Crystal & Symmetry & System & Theory & Remark & V/N [Å^3/atom] & expt. \\
\hline
orthorhombic La$_{3}$AgO & Cmcm & - & r2SCAN+rVV10 & - & 25 & - \\
trigonal Cd$_{3}$ZnSSe$_{3}$ & P3m1 & - & HSE06 hybrid DFT & - & 27 & - \\
trigonal HfSn$_{2}$WSe$_{8}$ & P3m1 & - & rev-vdW-DF2 & - & 25 & - \\
monoclinic NbRh & P2$_{1}$/m & - & r2SCAN meta-GGA & - & 16 & NbRh (P4/mmm): volume = 15.38 Å³/atom (diffraction) \\
monoclinic Li$_{2}$UV$_{2}$Se$_{6}$ & C2/m & - & r2SCAN meta-GGA & - & 22 & - \\
monoclinic Ag$_{2}$CdSiSeTe$_{3}$ & Cm & (100) in-plane biaxial strain of -2.4% & DFT (PBEsol) & - & 28 & - \\
V3WRe & I4mm & - & r2SCAN meta-GGA & - & 14 & - \\
monoclinic CrFe$_{3}$As$_{4}$ & Pm & - & r2SCAN meta-GGA & - & 15 & - \\
orthorhombic Mn$_{6}$FeCo$_{5}$ & Immm & - & DFT (PBEsol) & - & 11 & - \\
Zr3NiO & Cmcm & - & r2SCAN meta-GGA & - & 16 & - \\
La7Mg5Hf3TaO24 & P1 & - & revTPSS & - & 13 & - \\
Cr5Fe & Cmmm & - & r2SCAN meta-GGA & - & 13 & - \\
cubic NpAl$_{3}$ & Pm$\bar{3}$m & under uniaxial strain of +4.5% in the [110] direction & HSE06 hybrid DFT & not the ground state & 20 & - \\
orthorhombic V$_{3}$FeN & Cmcm & - & MACE-MPA-0 (machine-learned potential) & - & 11 & - \\
trigonal SrCd$_{2}$F$_{6}$ & P$\bar{3}$1m & - & r2SCAN+D3(BJ) & - & 16 & - \\
hexagonal CsNiF$_{3}$ & - & in the ferromagnetic phase & DFT (PBEsol) & - & 17 & CsNiF3 (P63/mmc): volume = 17.60 Å³/atom (diffraction) \\
orthorhombic AuCNS & Pnnm & - & PET-OMAD-S+D3(BJ) (machine-learned potential) & - & 17 & - \\
L12 ScIr$_{3}$ & Pm$\bar{3}$m & - & HSE06 hybrid DFT & - & 15 & - \\
ZrTiN & Pmmn & - & r2SCAN meta-GGA & - & 14 & - \\
orthorhombic Sr$_{2}$BeP$_{2}$ & Cmc2$_{1}$ & - & r2SCAN meta-GGA & - & 25 & - \\
hexagonal Ba$_{4}$OCl$_{6}$ & P6$_{3}$mc & - & r2SCAN meta-GGA & - & 30 & volume = 29.31 Å³/atom (diffraction) \\
tetragonal InAl$_{4}$As$_{4}$Sb & I$\bar{4}$m2 & - & DFT-LDA & - & 24 & - \\
Co3AuSn2 & P-3m1 & no spin & DFT (PBEsol) & - & 14 & - \\
HfNb3Ru2N6 & P3m1 & - & DFT (PBEsol) & - & 11 & - \\